Within optB88-vdW, SrCaN in P2/m (1 + 1 superlattice) is found to have an average volume per atom of 26.3 Å³/atom.
SrCa in P4/mmm (1 + 1 superlattice) was studied in revPBE+D3(BJ), where its average volume per atom equals 46.5 Å³/atom.
Within HSE06+D3, HgBr₂ in Cmc2₁ is found to have an average volume per atom of 31.3 Å³/atom. In experiments on HgBr2 (Cmc21), the volume is 32.73 Å³/atom (diffraction).
Cr₂Se₂S in C2/m was studied in r2SCAN meta-GGA, where its average volume per atom equals 19.6 Å³/atom.
Al₄As₃N in P-43m was studied in DFT-LDA, where its average volume per atom equals 18.5 Å³/atom.
PdLa₂BaO₅ in P4/mbm was studied in r2SCAN+rVV10, where its average volume per atom equals 15.4 Å³/atom.
Within r2SCAN meta-GGA, ZnSb₂O₄ in P4₂/mbc is found to have an average volume per atom of 15.6 Å³/atom. Measurements on ZnSb2O4 (P42/mbc) find a volume of 15.28 Å³/atom (diffraction).
Within DFT (PBEsol), rock salt KBr in Fm-3m is found to have an average volume per atom of 35.2 Å³/atom. As measured, it has a volume of 35.69 Å³/atom (diffraction).
Within rev-vdW-DF2, As₂Te₃ in Pmn2₁ is found to have an average volume per atom of 33.7 Å³/atom. In the lab, As2Te3 (C2/m) shows a volume of 28.47 Å³/atom (diffraction).
Within DFT (PBEsol), β-SrCN₂ is found to have an average volume per atom of 16.9 Å³/atom. Experiment gives it a volume of 17.12 Å³/atom (293 K, diffraction).
SnLi₂Se₃ in R-3 was studied in r2SCAN+rVV10, where its average volume per atom equals 20.7 Å³/atom. When SnLi2Se3 (Cc) is measured, the volume is 25.08 Å³/atom (173 K, diffraction).
Within r2SCAN+U, Ca3Mn2O5 in C2/m is found to have an average volume per atom of 12.6 Å³/atom.
Within r2SCAN+rVV10, TiSbTe2 in P-3m1 is found to have an average volume per atom of 28.9 Å³/atom.
MgY₂CBr₄ in P-3m1 was studied in r2SCAN+rVV10, where its average volume per atom equals 24.6 Å³/atom.
Within DFT-LDA, zircon-type LuPO₄ in I4₁/amd is found to have an average volume per atom of 11.1 Å³/atom. In experiments on LuPO4 (I41/amd), the volume is 11.45 Å³/atom (diffraction).
Within PET-OMat-S (machine-learned potential), Pb₃Sn in P3m1 (at 0.5 GPa) is found to have an average volume per atom of 41.1 Å³/atom.
Within r2SCAN meta-GGA, hexagonal BaVS3 in P63/mmc is found to have an average volume per atom of 22.4 Å³/atom. When BaVS3 (P63/mmc) is measured, the volume is 22.06 Å³/atom (diffraction).
CuRb₄O₂Br₂ in Ibam was studied in r2SCAN+rVV10, where its average volume per atom equals 28.7 Å³/atom.
Within r2SCAN+rVV10, Cs₂TeSe₃ in Cm is found to have an average volume per atom of 38.8 Å³/atom.
Within r2SCAN+rVV10, AuCsTe in Pmma is found to have an average volume per atom of 38.9 Å³/atom. Experimentally, AuCsTe (Pmma) has a volume of 39.55 Å³/atom (diffraction).
Within r2SCAN meta-GGA, Ni₃Mn₂MgSb₃ in Imm2 is found to have an average volume per atom of 17.4 Å³/atom.
Within DFT (PBE), Ag₂Ca₃NaAs₃ in Amm2 is found to have an average volume per atom of 22.6 Å³/atom.
AsOBr in P2₁ was studied in r2SCAN+D4, where its average volume per atom equals 26.9 Å³/atom.
AgFeS2 in I-42d was studied in r2SCAN+rVV10, where its average volume per atom equals 20.4 Å³/atom. Experiment gives AgFeS2 (I-42d) a volume of 20.62 Å³/atom (diffraction).